Calculated properties

DFT (r2SCAN) run on K2Y4Cu4Se9 in C2/m (remark: without LO-TO splitting) finished: highest Γ-point phonon frequency = 224 cm⁻¹
DFT (PBEsol) run on hexagonal K3Bi in P63/mmc, under 2 GPa (remark: without LO-TO splitting) finished: highest Γ-point phonon frequency = 150 cm⁻¹
SevenNet-0+D3(BJ) (machine-learned potential) run on HfSn3S3Se5 in P3m1, +1.5% uniaxial strain along [11-20] (remark: without LO-TO splitting) finished: highest Γ-point phonon frequency = 290 cm⁻¹
DFT (PBEsol) run on Y3Zn2CdIn6 in C2/m (remark: without LO-TO splitting) finished: highest Γ-point phonon frequency = 191 cm⁻¹
DFT (PBEsol) run on scandium indium sulfide ScIn3S6 in P21/m (remark: without LO-TO splitting) finished: highest Γ-point phonon frequency = 347 cm⁻¹
DFT (r2SCAN) run on Al5P2AsN2 in I-4m2 (remark: without LO-TO splitting) finished: highest Γ-point phonon frequency = 594 cm⁻¹
r2SCAN+U run on magnesium manganese gallium oxide MgMnGaO4 in P4122 (remark: without LO-TO splitting) finished: highest Γ-point phonon frequency = 720 cm⁻¹
DFT (r2SCAN) run on MoGe2 in Pnma (remark: without LO-TO splitting) finished: highest Γ-point phonon frequency = 299 cm⁻¹
PBEsol+U run on pyrophanite (MnTiO3) in R-3 (remark: without LO-TO splitting) finished: highest Γ-point phonon frequency = 669 cm⁻¹ [measured: highest zone-centre phonon 684 cm⁻¹ (ilmenite, ceramic, 300 K, Raman spectroscopy)]
DFT (PBEsol) run on CdIn2GeSbAs3 in Cm, ε = +1.5% along [010], all other strain components zero (remark: doubtful: differences from other cells or methods may come from unequal k-meshes, smearings or other settings; without LO-TO splitting) finished: highest Γ-point phonon frequency = 244 cm⁻¹
DFT (r2SCAN) run on Pb2Zn3S2Se3 in R3m (remark: without LO-TO splitting) finished: highest Γ-point phonon frequency = 276 cm⁻¹
r2SCAN+U run on silver chromium fluoride AgCrF6 in P-1 (remark: without LO-TO splitting) finished: highest Γ-point phonon frequency = 641 cm⁻¹
hybrid DFT (HSE06) run on Fe-Cu-Ga compound FeCu2Ga4 in I4/mmm, (100) in-plane biaxial strain of -3% (remark: without LO-TO splitting) finished: highest Γ-point phonon frequency = 333 cm⁻¹
DFT (LDA) run on Na2AgAuTe2 in P-6m2 (remark: without LO-TO splitting) finished: highest Γ-point phonon frequency = 186 cm⁻¹
r2SCAN+U run on BaFeTeO6 in P312 (remark: Force constants that were fitted to randomly displaced supercells do give a clearly imaginary mode, which these waves may have missed; without LO-TO splitting) finished: highest Γ-point phonon frequency = 707 cm⁻¹
DFT (r2SCAN) run on rubidium magnesium chloride RbMgCl3 in Pm-3m, (110) in-plane biaxial strain of -0.5% (remark: without LO-TO splitting) finished: highest Γ-point phonon frequency = 279 cm⁻¹
SevenNet-l3i5 (machine-learned potential) run on MgSb2O6 in P-31m (remark: without LO-TO splitting) finished: highest Γ-point phonon frequency = 630 cm⁻¹
hybrid DFT (HSE06) run on V-Os compound V2Os3 in I4/mmm (remark: without LO-TO splitting) finished: highest Γ-point phonon frequency = 356 cm⁻¹
DFT (r2SCAN) run on GaAl2N3 in I4/mmm, at 10 GPa (remark: without LO-TO splitting) finished: highest Γ-point phonon frequency = 774 cm⁻¹
PET-OMat-S (machine-learned potential) run on Mg2Cd2Se3Te in Pm (remark: without LO-TO splitting) finished: highest Γ-point phonon frequency = 264 cm⁻¹
PET-MAD-S 1.6 (machine-learned potential) run on NaAgC2N2 in R-3m (remark: without LO-TO splitting) finished: highest Γ-point phonon frequency = 2155 cm⁻¹
MACE-MPA-0 (machine-learned potential) run on sodium lithium beryllium antimonide NaLiBe2Sb2 in P-3m1 (remark: without LO-TO splitting) finished: highest Γ-point phonon frequency = 427 cm⁻¹
DFT (LDA) run on strontium tungsten fluoride SrWF6 in P312 (remark: without LO-TO splitting) finished: highest Γ-point phonon frequency = 646 cm⁻¹
HSE06+D3(BJ) run on Ga4Se3S in P63mc (remark: without LO-TO splitting) finished: highest Γ-point phonon frequency = 344 cm⁻¹ [measured: Ga4Se3S (alloy, P-6m2): highest zone-centre phonon 324.9 cm⁻¹ (300 K, Raman scattering)]